BeO$_{4}$Zn$_{3}$ (space group Pmn2$_{1}$, #31), Be$_{i}$, growth conditions most conducive to defect formation by r²SCAN with HSE06 band edges (remark: further charges may be stable) => ΔE$_{f}$(q = +2) with the Fermi energy at the VBM -2.20 eV, ΔE$_{f}$(q = 0) with the Fermi energy at the VBM 4.49 eV
CuIr (space group P4/nmm, #129) by GGA-PBEsol (remark: without LO-TO splitting) => highest-frequency Γ mode without LO–TO splitting 246 cm^-1
SnS (space group P212121) by r²SCAN+rVV10 => atomic volume 25.3 Å³ per atom; vs observed: SnS (Pnma): volume 24.31 Å³/atom (diffraction)
cubic BaO$_{3}$Sn (space group Pm$\bar{3}$m, #221) by r²SCAN => stiffness matrix element C$_{11}$ 293 GPa, stiffness matrix element C$_{12}$ 91.6 GPa, stiffness matrix element C$_{44}$ 104 GPa